Calculated properties

1. 3C-silicon carbide: DFT (r2SCAN) electronic contribution to the dielectric constant 6.52, ε_ionic 3.28, refractive index 2.55, optical birefringence 0.000, below-gap reflectance 0.191, αel 3.20 Å³ per formula unit; vs measured: electronic permittivity 6.52 (3C, 300 K), refractive index 2.6 (zincblende); SiC (6-layer polytype, P63mc): size of the birefringence 0.043 (at 589 nm, Thibault's sodium-light value)
2. MgMnP2O7 (P-1): r2SCAN+U 3d orbital population per Mn atom (occupied states) 5.1, mean energy of the filled manganese 3d states measured from the valence band edge -2.28 eV, 3p orbital population per P atom (occupied states) 1.1, mean energy of the filled phosphorus 3p states measured from the valence band edge -6.55 eV, 2p orbital population per O atom (occupied states) 5.1, mean energy of the filled oxygen 2p states measured from the valence band edge -4.23 eV
3. cubic calcium fluoride, complex of Y incorporated on the Ca sublattice and Y incorporated on the Ca sublattice (Y_Ca–Y_Ca): PBE0 (remark: the host may rearrange around Y_Ca–Y_Ca(0); the host may rearrange around Y_Ca(-1)) pairing energy (Y_Ca⁻¹ + Y_Ca⁺¹ → (Y_Ca-Y_Ca)⁰, energy released on pairing) 0.96 eV
4. BaTe₂F₁₀ (#15), self-trapped hole (STH): r2SCAN+rVV10 energy gain of the trapped state over the delocalized state 1.22 eV, level position above the VBM 3.49 eV, structural distortion energy ΔE_dist 2.27 eV, hopping barrier 0.41 eV
5. La₁₂YCo₇ (#148): DFT (r2SCAN) magnetic moment per atom 0.00 μB/atom
6. Fe₃PtMn₂ (#65): PBEsol+DMFT maximum long-time d-shell magnetic moment in the paramagnetic phase 1.329 Bohr magnetons, maximum instantaneous local moment of a d shell 2.469 Bohr magnetons, mass enhancement m*/m 2.547
7. Mg₅TaIr₆ (#71): DFT (r2SCAN) minimum Ta–Ir interatomic distance 2.65 Å, minimum Mg–Ir interatomic distance 2.67 Å
8. AgZn₂BO₄ (#121): WC frequency of the lowest Γ-point optical mode (negative values denote imaginary frequencies) 69.89 1/cm
9. Mg₃RhIr₂Sn₃ (#189): DFT (r2SCAN) width of the hyperbolic region 0.00 eV, absorptive part ε2 of the interband dielectric function averaged from 800 to 2500 nm 37
10. TlCuMnS2 (I-4m2): r2SCAN shifted to the HSE06 gap index of refraction at 589 nm for light polarized perpendicular to the c-axis 3.37, refractive index at 589 nm for light polarized along c 3.15
11. IrO2F (Cc): DFT (r2SCAN) formation energy from the elements -1.02 eV atom⁻¹
12. ordered Mg₀.₄Zn₀.₆S₀.₂Te₀.₈ (#160): DFT-LDA average volume per atom 27.6 Å^3/atom
13. ordered HfSe₁.₅S₁.₅ (#6), negative charge carriers (e⁻): HSE06 with spin–orbit coupling thermopower S with 1e+18 carriers/cm³ at room temperature -580 uV/K, thermopower S with 1e+19 carriers/cm³ at room temperature -384 uV/K, thermopower S with 1e+20 carriers/cm³ at room temperature -205 uV/K, thermopower S with 1e+21 carriers/cm³ at room temperature -56 uV/K
14. Zn₂SiO₄ (zinc silicate) (#122), Zn self-interstitial (Znᵢ): r2SCAN with HSE06 band edges (remark: further charges may be stable) double donor level (+1/+2) above Ev 3.85 eV, double donor level (+1/+2) below Ec 0.89 eV, donor level (0/+1) above Ev 4.09 eV, donor level (0/+1) below Ec 0.65 eV
15. Ba₃ScBi₃ (#64): r2SCAN+rVV10 average Bader charge of Ba 1.30 e, average Bader charge of Sc 1.44 e, average Bader charge of Bi -1.78 e
16. Y₅RhGa₂ (#55): DFT (r2SCAN) average volume per atom 25.2 Å^3/atom